DFT results

HfNdSbO<sub>6</sub> in P312, #149 by DD-r²SCANH (remark: 4f levels left out) -> computed band gap E<sub>g</sub> 6.43 eV
NiPdPt<sub>4</sub> in Cmmm, #65 by PBEsol+DMFT -> largest paramagnetic-state d-shell local moment at long times 0.712 Bohr magnetons, largest instantaneous d-shell magnetic moment 1.070 Bohr magnetons
Ag<sub>2</sub>PdCa in Cmcm, #63 by r2SCAN -> imaginary dielectric function ε<sub>2</sub> (interband only) at 0.5 eV 54, imaginary dielectric function ε<sub>2</sub> (interband only) at 0.75 eV 41, imaginary dielectric function ε<sub>2</sub> (interband only) at 1 eV 36, imaginary dielectric function ε<sub>2</sub> (interband only) at 1.25 eV 21, imaginary dielectric function ε<sub>2</sub> (interband only) at 1.5 eV 14, imaginary dielectric function ε<sub>2</sub> (interband only) at 2 eV 8.7
GaIn<sub>2</sub>Y<sub>2</sub>N<sub>5</sub> in R-3m, #166, on the lattice of Sc2In2GaN5 by PBEsol -> lowest zone-center optical phonon frequency (negative if imaginary) 86.31 cm^-1, mean electronic dielectric constant ε<sub>∞</sub> 8.733, zero-frequency electronic refractive index (directional average) 2.955, double refraction (n<sub>e</sub> − n<sub>o</sub>) -0.082
W<sub>3</sub>Ta<sub>5</sub> in P4/mmm, #123 by r2SCAN -> DOS(E<sub>F</sub>) 0.86 per eV per atom
C<sub>2</sub>I<sub>4</sub>O<sub>2</sub>Pt<sub>2</sub> in C2/c, #15, at 6 GPa by r²SCAN0 -> computed minimum direct band gap 3.133 eV
Zr2TiCu in P42/mmc by r²SCAN+SOC -> enthalpy of formation 0.04 eV per atom
AgY<sub>2</sub>Ge<sub>2</sub> in P4/mbm, #127 by r2SCAN -> mean Bader charge on yttrium atoms 1.62 e, mean Bader charge on silver atoms -0.72 e, mean Bader charge on germanium atoms -1.26 e
glassy As<sub>7</sub>Ge<sub>23</sub>S<sub>31</sub>Se<sub>39</sub> by r²SCAN with HSE06's shift (remark: a learned potential made the glass; this method failed a lab check: Tauc gap, between like materials) -> computed Tauc gap 2.04 eV
Ag2Au3Zn3 in Immm by r2SCAN -> unscreened Drude plasma frequency ħω_p 8.20 eV, minimum unscreened plasma energy over polarizations 7.67 eV, −Re(ε)/Im(ε) at a wavelength of 633 nm 1.9, solar-weighted absorptance of an optically thick sample 17 %, VLT (10 nm film) 35 %, spectral width of the hyperbolic regime 0.00 eV
CsTaOBr2Cl2 in C2, #5 by PBEsol -> computed band gap E<sub>g</sub> 2.35 eV
RuCuZn6 in Cmmm by r2SCAN -> CIELAB lightness L* 76, redness (a*) 5, b* (CIELAB color) -1, C* 5
NaSrBO3 in P21/c by r2SCAN -> r2SCAN band gap before spin-orbit correction 4.60 eV
orthorhombic perovskite ScLaO<sub>3</sub> by HSE06 -> volume per atom 13.2 Å³/atom; vs measured: volume 13.31 Å³/atom (diffraction)
P in Pm, #6 by r²SCAN+rVV10 -> energy of exfoliation 8.0 meV/Å², E<sub>exfoliation</sub> 27 meV/atom, exfoliation energy E<sub>exf</sub> referenced to a more stable stacking sequence 16.5 meV/Å², monolayer ionization potential 5.26 eV
BaTeO3 in P21/m, Cl on O's site, site 2e at 0.85 0.25 0.89, in the growth that favours it most by r²SCAN with HSE06 band edges (remark: further charges may be stable) -> energy of defect formation with the Fermi level at the gap centre 0.87 eV
AlAgO<sub>2</sub> in I-42d, #122 by r2SCAN -> ΔE (vs. P63/mmc phase) 83.90 meV/atom
Zn<sub>3</sub>IrBa in Pm-3m, #221 by r2SCAN -> Ba 5d partial density of states at the Fermi level per eV per Ba atom 0.83, Ir 5d partial density of states at the Fermi level per eV per Ir atom 0.28, Zn 3d partial density of states at the Fermi level per eV per Zn atom 0.012
Cu<sub>3</sub>Ti in Fm-3m, #225 by MACE-MPA-0 (machine-learned potential) -> lowest zone-center optical phonon frequency (negative if imaginary) 140.2 cm^-1
Al<sub>2</sub>PdSr<sub>2</sub> in C2/c, #15 by r2SCAN -> bulk modulus B 42 GPa
CuSc2AlO5 in P3m1 by LDA+U -> computed band gap E<sub>g</sub> 0.68 eV
Er<sub>2</sub>BaSe<sub>4</sub> in Pnma, #62, at 600 K by r²SCAN+rVV10 -> a-axis κ<sub>ph</sub> within one 100 nm crystallite 0.78 W m-1 K-1, grain-interior phonon thermal conductivity parallel to b at 100 nm grain size 1.6 W m-1 K-1, c-axis κ<sub>ph</sub> within one 100 nm crystallite 0.86 W m-1 K-1
In<sub>2</sub>Ag<sub>7</sub>Mg<sub>3</sub> in I4/mmm, #139 by r2SCAN -> average QTAIM atomic volume of Mg 6.3 Å³, average QTAIM atomic volume of Ag 22.7 Å³, average QTAIM atomic volume of In 21.2 Å³
Pt(001) coating on TiSi<sub>2</sub>(111) (C54 type) by r²SCAN+rVV10 (remark: this method failed its lab check) -> interface separation energy 4.68 J/m^2, work of adhesion (lesser of the work of separation and twice the metal surface energy) 4.68 J/m^2, equilibrium contact angle 29 degrees
Zn<sub>4</sub>Mg<sub>2</sub>Se<sub>5</sub>Te in Cm, #8, -1% biaxial strain in the (100) plane by HSE06 -> computed minimum direct band gap 2.037 eV, E<sub>strain</sub> 1.877 meV/atom, average in-plane stress (tensile positive) -1.099 GPa
Ca2SrBaP2O in I4mm, uniaxial strain ∥ [001]: +1%, transverse dimensions constant by r2SCAN -> lowest zone-center optical phonon frequency (negative if imaginary) 81.44 cm^-1
Sn<sub>2</sub>ZrS<sub>5</sub>Se in P3m1, #156, +0.8% biaxial strain in the (0001) plane by rVV10 -> E<sub>strain</sub> 1.273 meV/atom, average in-plane stress (tensile positive) 1.048 GPa
Li<sub>4</sub>YbB<sub>2</sub>O<sub>6</sub> in Pnnm, #58 by r2SCAN -> reflectance at 450 nm 7 %, reflectance at 550 nm 9 %, reflectance at 633 nm 9 %, reflectance at 650 nm 10 %
C<sub>14</sub>H<sub>16</sub>N<sub>6</sub>O<sub>4</sub> in P2<sub>1</sub>, #4 by r²SCAN+rVV10 shifted to the HSE06 gap -> refractive index n (λ → ∞) 1.70, ε<sub>∞</sub> 2.88, 589 nm refractive index 1.73, double refraction at long wavelengths 0.178, Δn at 589 nm 0.195, V<sub>d</sub> 33
NbZrHf<sub>2</sub>N<sub>4</sub> in P2/m, #10 by r2SCAN -> computed band gap E<sub>g</sub> 0.00 eV
YLa<sub>5</sub>P<sub>6</sub> in C2/m, #12 by r²SCAN+rVV10 -> solar-weighted absorptance of an optically thick sample 66 %, VLT (10 nm film) 47 %, spectral width of the hyperbolic regime 0.00 eV, mean ε2 over 800–2500 nm (interband only, no Drude term) 9.3
P-43m Cu3VS4(110) on F-43m GaSb(110) by r²SCAN+rVV10 with HSE06 band edges -> band offset VBM(Cu<sub>3</sub>VS<sub>4</sub>) − VBM(GaSb) -0.774 eV, band offset CBM(Cu<sub>3</sub>VS<sub>4</sub>) − CBM(GaSb) 0.613 eV